Calculated properties

| compound | symmetry | case | theory | enthalpy of formation [eV per atom] | experiment |
|---|---|---|---|---|---|
| CuBe₂BS₄ | #82 | - | PBE | -0.7 | - |
| magnesium beryllium nitride MgBe₂N₂ | #139 | - | r2SCAN+rVV10 | -0.8 | - |
| antimonselite (Sb₂Se₃) | - | - | r2SCAN+rVV10 | -0.3 | formation enthalpy = -127.6 kJ/mol (orthorhombic, 298 K) |
| marcasite-type RuSb₂ | #58 | - | r²SCAN | -0.3 | formation enthalpy = -50.4 kJ/mol (by direct synthesis calorimetry) |
| Cu2AuSn | Pmmn | - | r²SCAN | 0.0 | - |
| Cs₂I₃(HF₂) | #12 | - | rev-vdW-DF2 | -1.5 | - |
| calcium aluminum silicide Ca₃Al₂Si₂ | #71 | - | r²SCAN | -0.5 | - |
| calcium iron oxide CaFeO₃ | #62 | - | PBE | -2.0 | - |
| thorium phosphide ThP₂ | #11 | - | r²SCAN | -1.3 | - |
| Pb₂InIBr₄ | #140 | - | r2SCAN+rVV10 | -0.9 | - |
| HfAsNBr₂ | #11 | - | r2SCAN+D4 | -1.3 | - |
| niobium vanadium ruthenium carbide NbVRuC | #187 | - | PBEsol | -0.4 | - |
| titanium indium aluminum carbide Ti₆InAlC₂ | #123 | - | r²SCAN | -0.7 | - |
| Nd3Cu3Sb4 | I-43d | - | r2SCAN+rVV10 | -0.9 | - |
| intermetallic Hf₂Rh₂In | #127 | - | r²SCAN | -0.8 | - |
| cesium selenide Cs₂Se | #225 | - | r2SCAN+rVV10 | -1.3 | - |
| gallium aluminum sulfide GaAlS₃ | #164 | - | r²SCAN | -1.0 | - |
| Sc₂CSb | #194 | - | r²SCAN | -0.9 | - |
| Ti2Nb2Ga | I4/mmm | - | r²SCAN | -0.1 | - |
| magnesium zinc selenide MgZnSe₂ | #156 | - | PBEsol | -0.9 | - |
| Hg₄S₂SeTe | #47 | - | PBEsol | 0.0 | - |
| TlP₂N₃F₂ | #43 | - | r²SCAN | -1.2 | - |
| Ca2IrN3 | I4mm | - | PBE | -0.6 | - |
| β-Ga₂Se₃ | - | - | optB86b-vdW | -0.6 | Ga2Se3 (phase not stated): formation enthalpy = -406 kJ/mol (298 K, emf cell) |
| Ta₄NbSi₂B | #46 | - | PBE | -0.6 | - |
| CdZn(CO3)2 | P-1 | - | r²SCAN | -1.5 | - |
| strontium niobium boride SrNbB₄ | #191 | non-spin-polarized | r²SCAN | -0.4 | - |
| Pt4NiPd3Si8 | Pm | - | PET-OMat-S (machine-learned potential) | -0.6 | - |
| K₂NaOI | #63 | - | r2SCAN+rVV10 | -1.4 | - |
| CsCl-type ThSe | - | - | r2SCAN+rVV10 | -1.6 | - |
| barium zinc fluoride BaZnF₄ | #88 | - | r²SCAN | -3.4 | - |
| aluminum molybdenum oxide AlMoO₄ | #12 | - | r2SCAN+U | -2.5 | - |